First-principles data

crystal	symmetry	case	functional	remark	result	measured
B2 ruthenium monoaluminide (RuAl)	-	12 GPa	PET-OMAD-S (machine-learned potential)	-	orientation-averaged linear thermal expansion coefficient α$_{L}$(300 K) 6.800 10⁻⁶/K; overall Grueneisen parameter (T = 300 K) 1.827; molar heat capacity at constant pressure and 300 K 43.80 J/(mol K); entropy at 298.15 K 47.00 J/(mol K)	-
Sr	Fm-3m	-	DFT-PBEsol	doubtful: differences from other cells or methods may come from unequal k-meshes, smearings or other settings	orientation-averaged linear thermal expansion coefficient α$_{L}$(300 K) 22.53 10⁻⁶/K; overall Grueneisen parameter (T = 300 K) 1.063; molar heat capacity at constant pressure and 300 K 25.21 J/(mol K); entropy at 298.15 K 52.89 J/(mol K)	linear thermal expansion coefficient = 22.5 10⁻⁶/K (fcc, 293 K), Grüneisen parameter = 1.1 (fcc, 293 K), heat capacity = 26.8 J/(mol K) (298 K), standard entropy = 12.5 cal/(mol K) (fcc)
B2 AlIr	Pm-3m	-	DFT-PBEsol	-	orientation-averaged linear thermal expansion coefficient α$_{L}$(300 K) 7.691 10⁻⁶/K; overall Grueneisen parameter (T = 300 K) 2.071; molar heat capacity at constant pressure and 300 K 45.42 J/(mol K); entropy at 298.15 K 54.46 J/(mol K)	-
MgS	F-43m	-	PET-OMAD-S (machine-learned potential)	-	orientation-averaged linear thermal expansion coefficient α$_{L}$(300 K) 5.173 10⁻⁶/K; overall Grueneisen parameter (T = 300 K) 0.535; molar heat capacity at constant pressure and 300 K 44.10 J/(mol K); entropy at 298.15 K 52.50 J/(mol K)	MgS (Fm-3m): heat capacity = 45.6 J/(mol K) (298.15 K, evaluated compilation); MgS (cubic, Fm-3m): linear thermal expansion coefficient = 14.6 10⁻⁶/K, standard entropy = 50.3 J/(mol K) (298 K)
dolomite CaMgC$_{2}$O$_{6}$	R$\bar{3}$	-	PET-OMAD-S (machine-learned potential)	-	orientation-averaged linear thermal expansion coefficient α$_{L}$(300 K) 8.758 10⁻⁶/K; overall Grueneisen parameter (T = 300 K) 0.942; molar heat capacity at constant pressure and 300 K 158.1 J/(mol K); entropy at 298.15 K 160.5 J/(mol K)	linear thermal expansion coefficient = 14 10⁻⁶/K (dolomite, ordered, powder, 298 to 1000 K, high P-T synchrotron X-ray diffraction), Grüneisen parameter = 1.087 (single crystal, 298 K, thermodynamic, with Hill average bulk modulus), heat capacity = 157.53 J/(mol K) (dolomite, single crystal, 298 K), standard entropy = 155.18 J/(mol K) (298.15 K)
cubic Nb$_{3}$Mo	Fm$\bar{3}$m	-	PET-OMAD-S (machine-learned potential)	-	orientation-averaged linear thermal expansion coefficient α$_{L}$(300 K) 7.034 10⁻⁶/K; overall Grueneisen parameter (T = 300 K) 1.551; molar heat capacity at constant pressure and 300 K 95.84 J/(mol K); entropy at 298.15 K 135.00 J/(mol K)	-
cubic sodium iodide (NaI)	Fm$\bar{3}$m	-	PET-OMAD-S (machine-learned potential)	-	orientation-averaged linear thermal expansion coefficient α$_{L}$(300 K) 44.04 10⁻⁶/K; overall Grueneisen parameter (T = 300 K) 1.678; molar heat capacity at constant pressure and 300 K 52.26 J/(mol K); entropy at 298.15 K 99.10 J/(mol K)	linear thermal expansion coefficient = 48 10⁻⁶/K (NaCl type), Grüneisen parameter = 1.59 (298.15 K, thermodynamic), heat capacity = 52.1 J/(mol K) (298 K), standard entropy = 98.5 J/(mol K) (298 K)
h-scandium(III) nitride (ScN)	-	-	DFT-PBEsol	-	orientation-averaged linear thermal expansion coefficient α$_{L}$(300 K) 5.480 10⁻⁶/K; overall Grueneisen parameter (T = 300 K) 1.202; molar heat capacity at constant pressure and 300 K 37.34 J/(mol K); entropy at 298.15 K 30.02 J/(mol K)	ScN (Fm-3m): heat capacity = 37 J/(mol K); ScN (cubic, Fm-3m): standard entropy = 29.7 J/(mol K) (298 K); ScN (face-centred cubic, Fm-3m): linear thermal expansion coefficient = 8.4 10⁻⁶/K (293 to 1343 K)
B1 strontium monoxide (SrO)	-	-	DFT-PBE	-	orientation-averaged linear thermal expansion coefficient α$_{L}$(300 K) 14.34 10⁻⁶/K; overall Grueneisen parameter (T = 300 K) 1.712; molar heat capacity at constant pressure and 300 K 46.22 J/(mol K); entropy at 298.15 K 56.54 J/(mol K)	linear thermal expansion coefficient = 13.5 10⁻⁶/K (NaCl type), Grüneisen parameter = 1.68 (NaCl structure, thermodynamic), heat capacity = 45.41 J/(mol K) (298.15 K), standard entropy = 54.4 J/(mol K) (298 K)
LiI	Fm-3m	-	DFT-PBEsol	-	orientation-averaged linear thermal expansion coefficient α$_{L}$(300 K) 45.53 10⁻⁶/K; overall Grueneisen parameter (T = 300 K) 2.011; molar heat capacity at constant pressure and 300 K 51.72 J/(mol K); entropy at 298.15 K 82.72 J/(mol K)	linear thermal expansion coefficient = 59 10⁻⁶/K, Grüneisen parameter = 2.19 (NaCl structure, from thermal data), heat capacity = 51 J/(mol K) (298.15 K, evaluated compilation), standard entropy = 86.78 J/(mol K) (298.15 K)
B1 barium monoselenide (BaSe)	-	-	DFT-PBEsol	-	orientation-averaged linear thermal expansion coefficient α$_{L}$(300 K) 13.90 10⁻⁶/K; overall Grueneisen parameter (T = 300 K) 1.463; molar heat capacity at constant pressure and 300 K 49.84 J/(mol K); entropy at 298.15 K 91.12 J/(mol K)	standard entropy = 90.8 J/(mol K) (B1, 298.15 K)
rock-salt calcium monosulfide (CaS)	Fm$\bar{3}$m	-	DFT-PBE	-	orientation-averaged linear thermal expansion coefficient α$_{L}$(300 K) 14.51 10⁻⁶/K; overall Grueneisen parameter (T = 300 K) 1.508; molar heat capacity at constant pressure and 300 K 47.18 J/(mol K); entropy at 298.15 K 57.48 J/(mol K)	linear thermal expansion coefficient = 14.7 10⁻⁶/K (273 to 1123 K), heat capacity = 47.4 J/(mol K) (single crystal, 298 K), standard entropy = 56.5 J/(mol K) (B1, 298 K)
cubic ordered Zr$_{0.25}$Ti$_{0.75}$N	Pm$\bar{3}$m	-	DFT-PBEsol	-	orientation-averaged linear thermal expansion coefficient α$_{L}$(300 K) 6.871 10⁻⁶/K; overall Grueneisen parameter (T = 300 K) 1.857; molar heat capacity at constant pressure and 300 K 38.80 J/(mol K); entropy at 298.15 K 33.22 J/(mol K)	-
TaAs	Fdd2	-	PET-OMAD-S (machine-learned potential)	-	orientation-averaged linear thermal expansion coefficient α$_{L}$(300 K) 6.608 10⁻⁶/K; overall Grueneisen parameter (T = 300 K) 1.556; molar heat capacity at constant pressure and 300 K 46.86 J/(mol K); entropy at 298.15 K 61.94 J/(mol K)	-
δ-WN	P-6m2	-	DFT-PBEsol	-	orientation-averaged linear thermal expansion coefficient α$_{L}$(300 K) 8.140 10⁻⁶/K; linear thermal expansion coefficient perpendicular to the c axis at 300 K 5.523 10⁻⁶/K; linear thermal expansion coefficient parallel to the c axis at 300 K 13.37 10⁻⁶/K; overall Grueneisen parameter (T = 300 K) 2.872; molar heat capacity at constant pressure and 300 K 42.80 J/(mol K); entropy at 298.15 K 47.56 J/(mol K)	-
inverse perovskite Sr$_{3}$SnO	-	-	DFT-PBEsol	-	orientation-averaged linear thermal expansion coefficient α$_{L}$(300 K) 15.21 10⁻⁶/K; overall Grueneisen parameter (T = 300 K) 1.496; molar heat capacity at constant pressure and 300 K 121.10 J/(mol K); entropy at 298.15 K 194.95 J/(mol K)	-
antifluorite dipotassium telluride (K2Te)	-	-	DFT-PBEsol	-	orientation-averaged linear thermal expansion coefficient α$_{L}$(300 K) 27.46 10⁻⁶/K; overall Grueneisen parameter (T = 300 K) 1.282; molar heat capacity at constant pressure and 300 K 75.93 J/(mol K); entropy at 298.15 K 144.51 J/(mol K)	-
rock-salt scandium monobismuthide (ScBi)	Fm$\bar{3}$m	-	DFT-PBEsol	-	orientation-averaged linear thermal expansion coefficient α$_{L}$(300 K) 12.22 10⁻⁶/K; overall Grueneisen parameter (T = 300 K) 1.561; molar heat capacity at constant pressure and 300 K 49.12 J/(mol K); entropy at 298.15 K 81.28 J/(mol K)	-
rhombohedral TaTi$_{2}$B$_{6}$	R$\bar{3}$m	-	DFT-PBE	-	orientation-averaged linear thermal expansion coefficient α$_{L}$(300 K) 5.077 10⁻⁶/K; overall Grueneisen parameter (T = 300 K) 1.416; molar heat capacity at constant pressure and 300 K 139.95 J/(mol K); entropy at 298.15 K 101.25 J/(mol K)	-
cubic ordered BaTe$_{0.75}$Se$_{0.25}$	Pm$\bar{3}$m	-	DFT-PBEsol	-	orientation-averaged linear thermal expansion coefficient α$_{L}$(300 K) 15.85 10⁻⁶/K; overall Grueneisen parameter (T = 300 K) 1.575; molar heat capacity at constant pressure and 300 K 50.28 J/(mol K); entropy at 298.15 K 99.24 J/(mol K)	-
platinum (Pt)	-	-	DFT-PBE	-	orientation-averaged linear thermal expansion coefficient α$_{L}$(300 K) 9.491 10⁻⁶/K; overall Grueneisen parameter (T = 300 K) 2.636; molar heat capacity at constant pressure and 300 K 26.04 J/(mol K); entropy at 298.15 K 42.68 J/(mol K)	linear thermal expansion coefficient = 9 10⁻⁶/K (fcc, 293 K), Grüneisen parameter = 2.54 (fcc, 298 K, from expansion, compressibility and heat capacity), heat capacity = 26.5 J/(mol K) (298 K), standard entropy = 41.8 J/(mol K) (fcc, 298 K)
cubic ordered CdTe$_{0.75}$Se$_{0.25}$	P$\bar{4}$3m	-	DFT-PBEsol	-	orientation-averaged linear thermal expansion coefficient α$_{L}$(300 K) 4.682 10⁻⁶/K; overall Grueneisen parameter (T = 300 K) 0.501; molar heat capacity at constant pressure and 300 K 48.68 J/(mol K); entropy at 298.15 K 92.90 J/(mol K)	-
B1 yttrium monosulphide (YS)	-	-	PET-OMAD-S (machine-learned potential)	-	orientation-averaged linear thermal expansion coefficient α$_{L}$(300 K) 11.73 10⁻⁶/K; overall Grueneisen parameter (T = 300 K) 1.819; molar heat capacity at constant pressure and 300 K 46.44 J/(mol K); entropy at 298.15 K 58.68 J/(mol K)	-
common salt (NaCl)	-	-	PET-OMAD-S (machine-learned potential)	-	orientation-averaged linear thermal expansion coefficient α$_{L}$(300 K) 36.99 10⁻⁶/K; overall Grueneisen parameter (T = 300 K) 1.547; molar heat capacity at constant pressure and 300 K 50.34 J/(mol K); entropy at 298.15 K 72.32 J/(mol K)	linear thermal expansion coefficient = 40 10⁻⁶/K (300 K), Grüneisen parameter = 1.62 (adiabatic decompression), heat capacity = 50.51 J/(mol K) (298 K), standard entropy = 72.13 J/(mol K) (298.15 K)
Al4SbP3	P-43m	-	DFT-PBE	-	orientation-averaged linear thermal expansion coefficient α$_{L}$(300 K) 4.173 10⁻⁶/K; overall Grueneisen parameter (T = 300 K) 0.578; molar heat capacity at constant pressure and 300 K 172.00 J/(mol K); entropy at 298.15 K 195.28 J/(mol K)	-
antifluorite dimagnesium silicide (Mg2Si)	-	-	PET-OMAD-S (machine-learned potential)	-	orientation-averaged linear thermal expansion coefficient α$_{L}$(300 K) 13.40 10⁻⁶/K; overall Grueneisen parameter (T = 300 K) 1.180; molar heat capacity at constant pressure and 300 K 68.55 J/(mol K); entropy at 298.15 K 77.16 J/(mol K)	linear thermal expansion coefficient = 11.5 10⁻⁶/K (300 K), Grüneisen parameter = 1.17 (polycrystal, 295 K, macroscopic value from thermal expansion and calorimetry), heat capacity = 67.84 J/(mol K) (C1, 298 K), standard entropy = 75.77 J/(mol K) (C1, 298 K)
rhombohedral YHf$_{2}$B$_{6}$	R$\bar{3}$m	-	PET-OMAD-S (machine-learned potential)	-	orientation-averaged linear thermal expansion coefficient α$_{L}$(300 K) 6.144 10⁻⁶/K; overall Grueneisen parameter (T = 300 K) 1.408; molar heat capacity at constant pressure and 300 K 153.99 J/(mol K); entropy at 298.15 K 134.01 J/(mol K)	-
rock-salt HfC	Fm-3m	-	DFT-PBE	-	orientation-averaged linear thermal expansion coefficient α$_{L}$(300 K) 5.706 10⁻⁶/K; overall Grueneisen parameter (T = 300 K) 1.633; molar heat capacity at constant pressure and 300 K 38.48 J/(mol K); entropy at 298.15 K 40.42 J/(mol K)	linear thermal expansion coefficient = 6.3 10⁻⁶/K (ceramic, mean up to the given temperature), heat capacity = 37.4 J/(mol K) (B1), standard entropy = 9.85 cal/(mol K) (298 K)
rock-salt potassium bromide (KBr)	-	6 GPa	PET-OMAD-S (machine-learned potential)	-	orientation-averaged linear thermal expansion coefficient α$_{L}$(300 K) 11.29 10⁻⁶/K; overall Grueneisen parameter (T = 300 K) 1.028; molar heat capacity at constant pressure and 300 K 48.60 J/(mol K); entropy at 298.15 K 81.94 J/(mol K)	KBr (Fm-3m) at ambient pressure: Grüneisen parameter = 1.49 (283 K), heat capacity = 53.62 J/(mol K) (298 K), standard entropy = 95.9 J/(mol K) (298 K); KBr (cubic, Fm-3m) at ambient pressure: linear thermal expansion coefficient = 38.5 10⁻⁶/K (300 K)